Calculated properties

We ran DFT-HSE06 on Ba₄RhAsBr₂ (space group P2/m, no. 10) and found that its calculated band gap is 1.21 eV.
When Tl₂Hg₃Se₄ (space group C2/c, no. 15) (at the r2SCAN+rVV10 geometry) is calculated with an optimally tuned hybrid with spin-orbit coupling, the calculated band gap is 1.82 eV. In experiments on it, the optical gap is 1.57 eV (at an unstated temperature).
We ran DFT-HSE06 on Zr₃C₂ (space group R3̄m, no. 166) (lattice parameters set to Ta₃C₂ values) and found that its calculated band gap is 0.00 eV.
When MnNi2 (space group C2/m) (+2.25% uniaxial strain along [010]) is calculated with N12, the calculated band gap is 0.00 eV.
When PbCd₃S₄ (space group Cm, no. 8) is calculated with r²SCAN+SOC, the calculated band gap is 1.55 eV.
When CeAs₂P₃ (space group P2₁/m, no. 11) is calculated with DFT-r2SCAN, the calculated band gap is 0.00 eV.
When Sc₂SiGeSe₆ (space group R3, no. 146) is calculated with HSE06+D3(BJ), the calculated band gap is 1.87 eV.
When Sr₃CaZn₈ (space group R3m, no. 160) is calculated with DFT-r2SCAN, the calculated band gap is 0.00 eV.
We ran DFT-HSE06 on BaHg(SeO₄)₂ (space group R3̄, no. 148) and found that its calculated band gap is 3.97 eV.
When BaAg₄F₁₂ (space group Im3̄m, no. 229) is calculated with DFT-HSE06, the calculated band gap is 0.00 eV.
We ran DD-PBE0 on BaGe₃O₄ (space group P6̄2c, no. 190) and found that its calculated band gap is 3.37 eV.
When Nb₂MoSe₆ (space group C2/m, no. 12) is calculated with HSE06+D3(BJ), the calculated band gap is 0.00 eV.
We ran DFT-HSE06 on C₁₄H₄S₁₂ (space group P1̄, no. 2) and found that its calculated band gap is 1.98 eV.
When Nb₂Rh₅Si (space group Pbam, no. 55) is calculated with DFT-r2SCAN, the calculated band gap is 0.00 eV.
When Cs₂NaTmCl₆ (space group Fm3̄m, no. 225) is calculated with DFT-HSE06 (remark: 4f levels left out), the calculated band gap is 6.79 eV.
When Sr₃La₃Zn₂RuO₁₂ (space group Cm, no. 8) is calculated with DFT-HSE06, the calculated band gap is 1.91 eV.
When YMg₅Al₉C₁₀ (space group Cm, no. 8) is calculated with r²SCANh, the calculated band gap is 1.81 eV.
We ran DFT-HSE06 on SrLa (space group P-6m2) (on the lattice of CaLa) and found that its calculated band gap is 0.00 eV.
When potassium hexachlorocadmate (space group R3̄c, no. 167) is calculated with GW (G0W0@r²SCAN), the calculated band gap is 6.86 eV.
When LaOH(112̄0) (space group R3̄m, no. 166) (slab thickness = 4.0 Å) is calculated with r²SCAN+D4+SOC, the calculated band gap is 3.71 eV.
When a (110) film of TiRu2Si (about 15 Å thick, with Sn for the outermost Si) is calculated with DFT-HSE06, the calculated band gap is 0.00 eV.
When WVC2 (space group P-6) is calculated with HSE03, the calculated band gap is 0.00 eV.
When TiPdP (space group P6̄2m, no. 189) is calculated with optB86b-vdW, the calculated band gap is 0.00 eV.
We ran evGW0 on Na₂NiO₂ (space group Cmc2₁, no. 36) and found that its calculated band gap is 3.78 eV.